Laboratory data

As measured, LiFe5O8 (P4332, Z = 4) is found to have a conventional cell volume of 578.2 Å³.
As measured, Sc6FeSb2 (P-62m, 9 atoms per cell, diffraction) is found to have a conventional cell volume of 196.3 Å³.
MgSiO3 (Pbca, 80 atoms per cell, diffraction) was studied experimentally, and its conventional cell volume equals 831.4 Å³.
As measured, InNMn3 (cubic, Pm-3m, 5 atoms per cell, 298 K) is found to have a conventional cell volume of 65.01 Å³.
As measured, TiB2 (P6/mmm, Z = 1) is found to have a conventional cell volume of 25.63 Å³.
Fe2SiO4 (gamma (spinel), Fd-3m, 56 atoms per cell, powder, 298 K, X-ray diffraction in diamond anvil cell) was studied experimentally, and its conventional cell volume equals 558.5 Å³.
As measured, Sn (α, diamond, Fd-3m, 8 atoms per cell, below 13 C) is found to have a conventional cell volume of 273.3 Å³.
As measured, LaP3O9 (C2221, 52 atoms per cell, diffraction) is found to have a conventional cell volume of 723 Å³.
AgF2 (Pbca, 12 atoms per cell, diffraction) was studied experimentally, and its conventional cell volume equals 163 Å³.
Fe4N (γ', Pm-3m, 5 atoms per cell, precipitates in nitrided R6M5 steel surface, X-ray diffraction) was studied experimentally, and its conventional cell volume equals 54.54 Å³.
As measured, UGeO4 (scheelite, I41/a, 24 atoms per cell) is found to have a conventional cell volume of 289.8 Å³.
As measured, Li3Sb (β, cubic, Fm-3m, 16 atoms per cell) is found to have a conventional cell volume of 282.3 Å³.
As measured, GeS (Pnma, Z = 4, diffraction) is found to have a conventional cell volume of 163.8 Å³.
BeSe (F-43m, Z = 4) was studied experimentally, and its conventional cell volume equals 136.4 Å³.
As measured, PrCr4Al8 (CeMn4Al8 type, I4/mmm, 26 atoms per cell) is found to have a conventional cell volume of 418.4 Å³.
As measured, Y2O2Bi (ThCr2Si2 type, I4/mmm, Z = 2, polycrystal, nominal O content x = 2.0, excess interstitial O, powder XRD Rietveld) is found to have a conventional cell volume of 199.2 Å³.
As measured, BaSrTa2O7 (Immm, 44 atoms per cell, diffraction) is found to have a conventional cell volume of 631.5 Å³.
As measured, CdSe (hexagonal, P63mc, 4 atoms per cell) is found to have a conventional cell volume of 112.2 Å³.
K2VAgS4 (Fddd, Z = 8, diffraction) was studied experimentally, and its conventional cell volume equals 1675 Å³.
Lu (hcp, P63/mmc, 2 atoms per cell, 298 K) was studied experimentally, and its conventional cell volume equals 58.98 Å³.
As measured, NaBeSi3HO8 (Pnma, Z = 8, diffraction) is found to have a conventional cell volume of 1275 Å³.
La5Ga3 (P4/ncc, Z = 4, diffraction) was studied experimentally, and its conventional cell volume equals 960.5 Å³.
P3Au2 (C2/m, 20 atoms per cell, diffraction) was studied experimentally, and its conventional cell volume equals 375.5 Å³.
As measured, YAu2 (MoSi2 type, I4/mmm, 6 atoms per cell) is found to have a conventional cell volume of 122.1 Å³.